Researchers measured RbTiAsO5 (Pna21, 64 atoms per cell, 10 K, diffraction) and found that its unit-cell volume is 945.9 Å³.

Researchers measured EuSe (Fm-3m, 8 atoms per cell) and found that its unit-cell volume is 237.2 Å³.

When PrAl2Zn2 (I4/mmm, 10 atoms per cell, diffraction) is measured, the unit-cell volume is 196.4 Å³.

Researchers measured SmRh2 (Fd-3m, Z = 8, powder X-ray diffraction at room temperature) and found that its unit-cell volume is 428.1 Å³.

When C15H24CrN3 (R3, hexagonal axes, Z = 3, 293 K, diffraction) is measured, the unit-cell volume is 1173 Å³.

When Mn5Si3 (hexagonal D8_8, P63/mcm, Z = 2, 300 K) is measured, the unit-cell volume is 198.9 Å³.

When CaFe2As2 (tetragonal ThCr2Si2-type, I4/mmm, Z = 2, single crystal, 300 K, single-crystal neutron diffraction) is measured, the unit-cell volume is 176.6 Å³.

When Sr2PrO4 (Pbam, Z = 2, diffraction) is measured, the unit-cell volume is 226 Å³.

When Nb4CoP (P4/mcc, 12 atoms per cell, diffraction) is measured, the unit-cell volume is 187 Å³.

When RbBr (rock-salt, Fm-3m, 8 atoms per cell) is measured, the unit-cell volume is 320 Å³.

Researchers measured CsAlH4 (Pnma, Z = 4, neutron powder diffraction) and found that its unit-cell volume is 482.1 Å³.

When Fe2CrAl (L2_1, Fm-3m, Z = 4) is measured, the unit-cell volume is 195.6 Å³.

When NdCo2Ge2 (ThCr2Si2-type tetragonal, I4/mmm, Z = 2, 300 K, powder x-ray diffraction) is measured, the unit-cell volume is 166 Å³.

When Nb3Au (W3O type (cP8), Pm-3n, 8 atoms per cell, polycrystal, X-ray diffraction) is measured, the unit-cell volume is 140.8 Å³.

Researchers measured PrOCl (PbFCl type, P4/nmm, Z = 2) and found that its unit-cell volume is 111.8 Å³.

When Pb2Pd (I4/mcm, Z = 4) is measured, the unit-cell volume is 274.7 Å³.

Researchers measured Co7Mo6 (rhombohedral, R-3m, hexagonal axes, Z = 3, X-ray diffraction) and found that its unit-cell volume is 503.1 Å³.

Researchers measured RbLiSO4 (P21/c, Z = 4, diffraction) and found that its unit-cell volume is 420.4 Å³.

When MgO (Fm-3m, 8 atoms per cell, 296 K, diffraction) is measured, the unit-cell volume is 74.51 Å³.

Researchers measured MoH12C5S2Cl3O (Pnma, Z = 4, 100 K, diffraction) and found that its unit-cell volume is 1191 Å³.

Researchers measured C5H10N3Cl (P212121, 76 atoms per cell, 100 K, diffraction) and found that its unit-cell volume is 714.2 Å³.

When Ag2ZnSnS4 (pirquitasite, I-4, 16 atoms per cell, X-ray diffraction) is measured, the unit-cell volume is 362.5 Å³.

When Co2NiS4 (Fd-3m, Z = 8, powder) is measured, the unit-cell volume is 828.5 Å³.

Researchers measured PtTe2 (trigonal 1T (CdI2 type), P-3m1, Z = 1, single crystal, X-ray diffraction) and found that its unit-cell volume is 73.29 Å³.